When Mg on Cu's site in Cu2TiSe3 in C2/m (site 4i at 0.04 0 0.16, in the growth that favours it most) is calculated with r2SCAN with HSE06 band edges (remark: further charges may be stable), the formation energy for E$_{F}$ in the middle of the band gap is 0.93 eV. When Y2Pd4Al5 in Fmmm is calculated with r2SCAN, the cell volume per atom is 18.2 Å^3/atom. We ran PBEsol+DMFT on CuCo$_{2}$Sn in P4/mmm and found that its maximum long-time d-shell magnetic moment in the paramagnetic phase is 0.546 μ_B, its largest instantaneous d-shell magnetic moment is 1.453 μ_B and its ratio of the quasiparticle effective mass to the band mass is 1.957. We ran ωB97X on chalcopyrite MgSnSb$_{2}$ and found that its calculated lowest direct bandgap is 4.730 eV. When orthorhombic antiperovskite Sr$_{3}$SiO is calculated with r2SCAN+rVV10, the G is 37.2 GPa, the elastic modulus (E) is 90.1 GPa, the Poisson's coefficient ν is 0.21, the volumetric mass density is 4.03 g cm⁻³, the bulk modulus is 51.8 GPa and the A^U is 0.03. When MgNi$_{4}$O$_{8}$ in R$\bar{3}$m is calculated with r2SCAN+U, the volumetric mass density is 4.76 g cm⁻³ and the energy above the convex hull of competing phases is 55 meV per atom. When ScZr$_{6}$Fe$_{2}$ in C2/m is calculated with r2SCAN, the max. atomic-sphere spin moment m$_{s}$ is 1.61 μ_B. We ran HSE06 on Se in place of Si at the interface of NiSi(001) on Si(001) (1.12×10¹⁴ per cm²) (remark: a nearly equal site gives another shift; an idealized interface; the same calculation in r2SCAN failed its lab check) and found that its change in electron barrier height upon doping is -0.16 eV. Experimentally, unstrained ThNF (R-3m) has a band gap of 3.0 eV (approximate experimental value). We ran optPBE-vdW on thorium nitride fluoride (ThNF) in R$\bar{3}$m (biaxially strained by +2.25% in the (0001) plane) and found that its calculated VBM–CBM gap is 2.32 eV. We ran r2SCAN on the (10-1) surface of Ta5N6 in C2/m and found that its electron work function is 3.03 eV. When TiFeRuSn in F$\bar{4}$3m is calculated with r2SCAN, the rms atomic displacement of titanium per Cartesian direction at 0 K is 0.040 Å, the rms atomic displacement of iron per Cartesian direction at 0 K is 0.039 Å, the rms atomic displacement of ruthenium per Cartesian direction at 0 K is 0.032 Å and the rms atomic displacement of tin per Cartesian direction at 0 K is 0.031 Å. When p-type transport in germanium dioxide (GeO$_{2}$) in C2 is calculated with HSE06+SOC (remark: The holes are so heavy that they may hop rather than move in bands, which the calculation assumes), the Seebeck coefficient S at T = 900 K and doping concentration 1e+18 cm⁻³ is 857 uV/K, the Seebeck coefficient S at T = 900 K and doping concentration 1e+19 cm⁻³ is 659 uV/K, the Seebeck coefficient S at T = 900 K and doping concentration 1e+20 cm⁻³ is 461 uV/K and the Seebeck coefficient S at T = 900 K and doping concentration 1e+21 cm⁻³ is 263 uV/K. We ran vdW-DF3-opt2 on Bi$_{2}$HgB$_{8}$N$_{8}$ in R$\bar{3}$m and found that its volumetric mass density is 5.21 g cm⁻³, its energy above the convex hull of competing phases is 97 meV per atom and its D(E$_{F}$) is 0.15 per eV per atom. We ran r2SCAN with HSE06 band edges on an O-site vacancy in CsOH·2H$_{2}$O in Pca2$_{1}$ (4a site, fractional coordinates 0.2, 0.19, 0.69, growth limit where the defect forms most readily) (remark: further charges may be stable) and found that its charge-state +2 formation energy (E$_{F}$ at the VB maximum) is -5.49 eV and its charge-state 0 formation energy (E$_{F}$ at the VB maximum) is 1.71 eV. When Y$_{2}$PtGe in P2$_{1}$/m is calculated with r2SCAN, the nearest-neighbour Pt–Ge distance is 2.79 Å and the nearest-neighbour Y–Pt distance is 2.91 Å. When Mn$_{2}$InTaO$_{6}$ in R3 is calculated with r2SCAN+U, the hull distance is 21 meV per atom, the volumetric mass density is 6.99 g cm⁻³ and the formation energy per atom including spin-orbit coupling is -2.427 eV atom⁻¹.